First-principles data

orthorhombic GaNTi3 in Cmcm, orthorhombic was studied in r2SCAN, where its formation energy relative to the convex hull equals 0.0 meV per atom, its atomization energy per atom equals 5.51 eV atom⁻¹, its total density of states (TDOS) at EF equals 0.56 per eV per atom, its Sommerfeld parameter γ from the bare DOS at EF equals 6.60 mJ/(mol K²) and its theoretical density equals 5.58 g/cm³.

PdPt3B2 in Pm was studied in r2SCAN, where its formation energy relative to the convex hull equals 0.0 meV per atom, its atomization energy per atom equals 5.89 eV atom⁻¹, its total density of states (TDOS) at EF equals 0.21 per eV per atom, its Sommerfeld parameter γ from the bare DOS at EF equals 3.00 mJ/(mol K²), its theoretical density equals 15.16 g/cm³ and its E_form (SOC) equals -0.270 eV atom⁻¹.

cubic Au2NNb3 in P4_132, cubic was studied in r2SCAN, where its formation energy relative to the convex hull equals 0.0 meV per atom, its atomization energy per atom equals 5.77 eV atom⁻¹, its total density of states (TDOS) at EF equals 0.72 per eV per atom, its Sommerfeld parameter γ from the bare DOS at EF equals 10.14 mJ/(mol K²), its theoretical density equals 12.64 g/cm³ and its E_form (SOC) equals -0.642 eV atom⁻¹.

tetragonal Bi2CaPd5 in I4/mmm, tetragonal was studied in r2SCAN, where its formation energy relative to the convex hull equals 83 meV per atom, its atomization energy per atom equals 3.76 eV atom⁻¹, its total density of states (TDOS) at EF equals 0.45 per eV per atom, its Sommerfeld parameter γ from the bare DOS at EF equals 8.40 mJ/(mol K²), its theoretical density equals 10.68 g/cm³ and its E_form (SOC) equals -0.330 eV atom⁻¹.

Within r2SCAN, orthorhombic Cu2Ga3Zr in Cmmm, orthorhombic is found to have a formation energy relative to the convex hull of 99 meV per atom, an atomization energy per atom of 3.96 eV atom⁻¹, a total density of states (TDOS) at EF of 0.32 per eV per atom, a Sommerfeld parameter γ from the bare DOS at EF of 4.56 mJ/(mol K²) and a theoretical density of 7.78 g/cm³.

Within r2SCAN, tetragonal Ir9NiRu2 in P4/mmm, tetragonal is found to have a formation energy relative to the convex hull of 14 meV per atom, an atomization energy per atom of 6.80 eV atom⁻¹, a total density of states (TDOS) at EF of 0.85 per eV per atom, a Sommerfeld parameter γ from the bare DOS at EF of 24.0 mJ/(mol K²), a theoretical density of 19.92 g/cm³ and a cohesive energy with SOC of 6.21 eV atom⁻¹.

Within r2SCAN, Nb6Mo3Rh in P21/m is found to have a formation energy relative to the convex hull of 21 meV per atom, an atomization energy per atom of 6.28 eV atom⁻¹, a total density of states (TDOS) at EF of 0.63 per eV per atom, a Sommerfeld parameter γ from the bare DOS at EF of 14.9 mJ/(mol K²) and a theoretical density of 9.39 g/cm³.

Within r²SCAN+rVV10, Pd3InSb8 in R-3 is found to have a formation energy relative to the convex hull of 57 meV per atom, an atomization energy per atom of 3.44 eV atom⁻¹, a total density of states (TDOS) at EF of 0.47 per eV per atom, a Sommerfeld parameter γ from the bare DOS at EF of 13.4 mJ/(mol K²), a theoretical density of 8.00 g/cm³ and an E_form (SOC) of -0.242 eV atom⁻¹.

Within r2SCAN, rhombohedral Ag3Ca2Rh in R-3m, rhombohedral is found to have a formation energy relative to the convex hull of 28 meV per atom, an atomization energy per atom of 3.33 eV atom⁻¹, a total density of states (TDOS) at EF of 0.36 per eV per atom, a Sommerfeld parameter γ from the bare DOS at EF of 5.10 mJ/(mol K²) and a theoretical density of 6.86 g/cm³.

orthorhombic Ag6LaY5 in Cmmm, orthorhombic was studied in r2SCAN, where its formation energy relative to the convex hull equals 9 meV per atom, its atomization energy per atom equals 3.78 eV atom⁻¹, its total density of states (TDOS) at EF equals 0.62 per eV per atom, its Sommerfeld parameter γ from the bare DOS at EF equals 17.4 mJ/(mol K²) and its theoretical density equals 6.95 g/cm³.

tetragonal Al10La2Ni in I4/mmm, tetragonal was studied in r2SCAN, where its formation energy relative to the convex hull equals 5 meV per atom, its atomization energy per atom equals 4.15 eV atom⁻¹, its total density of states (TDOS) at EF equals 0.26 per eV per atom, its Sommerfeld parameter γ from the bare DOS at EF equals 7.9 mJ/(mol K²) and its theoretical density equals 3.95 g/cm³.

Within r2SCAN, tetragonal AsP3Pd4Sr2 in P-4m2, tetragonal is found to have a formation energy relative to the convex hull of 60 meV per atom, an atomization energy per atom of 4.14 eV atom⁻¹, a total density of states (TDOS) at EF of 0.48 per eV per atom, a Sommerfeld parameter γ from the bare DOS at EF of 11.2 mJ/(mol K²) and a theoretical density of 6.87 g/cm³.

orthorhombic PtYZn in Pnma, orthorhombic was studied in r2SCAN, where its formation energy relative to the convex hull equals 0.0 meV per atom, its atomization energy per atom equals 4.80 eV atom⁻¹, its total density of states (TDOS) at EF equals 0.48 per eV per atom, its Sommerfeld parameter γ from the bare DOS at EF equals 3.39 mJ/(mol K²), its theoretical density equals 9.98 g/cm³ and its E_form (SOC) equals -1.023 eV atom⁻¹.

monoclinic NbO12Ti5 in C2/m, monoclinic was studied in r²SCAN+U, where its formation energy relative to the convex hull equals 13 meV per atom, its total density of states (TDOS) at EF equals 0.29 per eV per atom, its Sommerfeld parameter γ from the bare DOS at EF equals 12.4 mJ/(mol K²) and its theoretical density equals 4.51 g/cm³.

rhombohedral AuCu6 in R-3m, rhombohedral was studied in r2SCAN, where its formation energy relative to the convex hull equals 49 meV per atom, its atomization energy per atom equals 3.80 eV atom⁻¹, its total density of states (TDOS) at EF equals 0.30 per eV per atom, its Sommerfeld parameter γ from the bare DOS at EF equals 4.90 mJ/(mol K²), its theoretical density equals 11.02 g/cm³ and its E_form (SOC) equals 0.018 eV atom⁻¹.

cubic Au3CaGa in Pa-3, cubic was studied in r2SCAN, where its formation energy relative to the convex hull equals 0.0 meV per atom, its atomization energy per atom equals 3.65 eV atom⁻¹, its total density of states (TDOS) at EF equals 0.32 per eV per atom, its Sommerfeld parameter γ from the bare DOS at EF equals 3.80 mJ/(mol K²), its theoretical density equals 11.97 g/cm³ and its E_form (SOC) equals -0.620 eV atom⁻¹.

tetragonal GeRh4Sn3Sr2 in P-4m2, tetragonal was studied in r2SCAN, where its formation energy relative to the convex hull equals 56 meV per atom, its atomization energy per atom equals 4.57 eV atom⁻¹, its total density of states (TDOS) at EF equals 0.47 per eV per atom, its Sommerfeld parameter γ from the bare DOS at EF equals 11.1 mJ/(mol K²), its theoretical density equals 7.87 g/cm³ and its E_form (SOC) equals -0.663 eV atom⁻¹.

Within r2SCAN, tetragonal MgMn2S4 in I4_1/amd, tetragonal is found to have a formation energy relative to the convex hull of 61 meV per atom, an atomization energy per atom of 3.93 eV atom⁻¹, a total density of states (TDOS) at EF of 0.27 per eV per atom, a Sommerfeld parameter γ from the bare DOS at EF of 4.41 mJ/(mol K²) and a theoretical density of 3.23 g/cm³.

tetragonal In2MgTi2 in P4/mbm, tetragonal was studied in r2SCAN, where its formation energy relative to the convex hull equals 167 meV per atom, its atomization energy per atom equals 3.22 eV atom⁻¹, its total density of states (TDOS) at EF equals 0.57 per eV per atom, its Sommerfeld parameter γ from the bare DOS at EF equals 6.70 mJ/(mol K²) and its theoretical density equals 5.58 g/cm³.

Within r2SCAN, orthorhombic AgIn3Sn in Fmmm, orthorhombic is found to have a formation energy relative to the convex hull of 120 meV per atom, an atomization energy per atom of 2.58 eV atom⁻¹, a total density of states (TDOS) at EF of 0.40 per eV per atom, a Sommerfeld parameter γ from the bare DOS at EF of 4.75 mJ/(mol K²), a theoretical density of 7.46 g/cm³ and an E_form (SOC) of 0.081 eV atom⁻¹.

Within r2SCAN, tetragonal BaIn2IrPd in P4/nmm, tetragonal is found to have a formation energy relative to the convex hull of 40 meV per atom, an atomization energy per atom of 4.12 eV atom⁻¹, a total density of states (TDOS) at EF of 0.57 per eV per atom, a Sommerfeld parameter γ from the bare DOS at EF of 6.75 mJ/(mol K²), a theoretical density of 9.16 g/cm³ and an E_form (SOC) of -0.502 eV atom⁻¹.

rhombohedral Ga2InLa4 in R-3m, rhombohedral was studied in r2SCAN, where its formation energy relative to the convex hull equals 112 meV per atom, its atomization energy per atom equals 3.90 eV atom⁻¹, its total density of states (TDOS) at EF equals 1.05 per eV per atom, its Sommerfeld parameter γ from the bare DOS at EF equals 17.29 mJ/(mol K²) and its theoretical density equals 6.31 g/cm³.

tetragonal LaPPtRh in P4/nmm, tetragonal was studied in r2SCAN, where its formation energy relative to the convex hull equals 107 meV per atom, its atomization energy per atom equals 5.77 eV atom⁻¹, its total density of states (TDOS) at EF equals 0.55 per eV per atom, its Sommerfeld parameter γ from the bare DOS at EF equals 5.20 mJ/(mol K²), its theoretical density equals 10.11 g/cm³ and its E_form (SOC) equals -1.134 eV atom⁻¹.

rhombohedral BiMg5 in R32, rhombohedral was studied in r2SCAN, where its formation energy relative to the convex hull equals 117 meV per atom, its atomization energy per atom equals 1.82 eV atom⁻¹, its total density of states (TDOS) at EF equals 0.50 per eV per atom, its Sommerfeld parameter γ from the bare DOS at EF equals 7.08 mJ/(mol K²), its theoretical density equals 3.84 g/cm³ and its E_form (SOC) equals -0.004 eV atom⁻¹.

Fe2P-type Mn2P in P-62m was studied in r2SCAN, where its formation energy relative to the convex hull equals 13 meV per atom, its atomization energy per atom equals 3.82 eV atom⁻¹, its total density of states (TDOS) at EF equals 0.48 per eV per atom, its Sommerfeld parameter γ from the bare DOS at EF equals 3.39 mJ/(mol K²) and its theoretical density equals 6.26 g/cm³. When it is measured, the Sommerfeld coefficient is 23.7 mJ/(mol K²) (by adiabatic calorimetry) and the density is 6.32 g/cm³ (Fe2P type).

Within r2SCAN, Zr3RuIr2Ga3 in P-62m is found to have a formation energy relative to the convex hull of 0.0 meV per atom, an atomization energy per atom of 5.99 eV atom⁻¹, a total density of states (TDOS) at EF of 0.54 per eV per atom, a Sommerfeld parameter γ from the bare DOS at EF of 11.34 mJ/(mol K²), a theoretical density of 10.57 g/cm³ and an E_form (SOC) of -0.862 eV atom⁻¹.

YNi2Zn2 in I4/mmm was studied in r2SCAN, where its formation energy relative to the convex hull equals 65 meV per atom, its atomization energy per atom equals 3.62 eV atom⁻¹, its total density of states (TDOS) at EF equals 0.51 per eV per atom, its Sommerfeld parameter γ from the bare DOS at EF equals 6.00 mJ/(mol K²) and its theoretical density equals 7.10 g/cm³.

rhombohedral GaIr2Sc4Zn in R-3m, rhombohedral was studied in r2SCAN, where its formation energy relative to the convex hull equals 27 meV per atom, its atomization energy per atom equals 5.16 eV atom⁻¹, its total density of states (TDOS) at EF equals 0.43 per eV per atom, its Sommerfeld parameter γ from the bare DOS at EF equals 8.08 mJ/(mol K²), its theoretical density equals 8.33 g/cm³ and its E_form (SOC) equals -0.824 eV atom⁻¹.

Within r2SCAN, tetragonal MnMoPt14 in P4/mmm, tetragonal is found to have a formation energy relative to the convex hull of 18 meV per atom, an atomization energy per atom of 5.75 eV atom⁻¹, a total density of states (TDOS) at EF of 1.06 per eV per atom, a Sommerfeld parameter γ from the bare DOS at EF of 40.0 mJ/(mol K²), a theoretical density of 19.7 g/cm³ and an E_form (SOC) of -0.214 eV atom⁻¹.

Within r2SCAN, K3Cd4F12 in Im-3 is found to have a formation energy relative to the convex hull of 16 meV per atom, an atomization energy per atom of 3.44 eV atom⁻¹, a total density of states (TDOS) at EF of 0.33 per eV per atom, a Sommerfeld parameter γ from the bare DOS at EF of 14.8 mJ/(mol K²) and a theoretical density of 4.12 g/cm³.

Within r2SCAN, Y12Ga9Ge11 in Amm2 is found to have a formation energy relative to the convex hull of 2 meV per atom, an atomization energy per atom of 4.48 eV atom⁻¹, a total density of states (TDOS) at EF of 0.28 per eV per atom, a Sommerfeld parameter γ from the bare DOS at EF of 21.4 mJ/(mol K²) and a theoretical density of 6.21 g/cm³.

Within r2SCAN, orthorhombic Na2Tl in C222_1, orthorhombic is found to have a formation energy relative to the convex hull of 0.0 meV per atom, an atomization energy per atom of 1.55 eV atom⁻¹, a total density of states (TDOS) at EF of 0.14 per eV per atom, a Sommerfeld parameter γ from the bare DOS at EF of 0.96 mJ/(mol K²), a theoretical density of 4.66 g/cm³ and an E_form (SOC) of -0.170 eV atom⁻¹.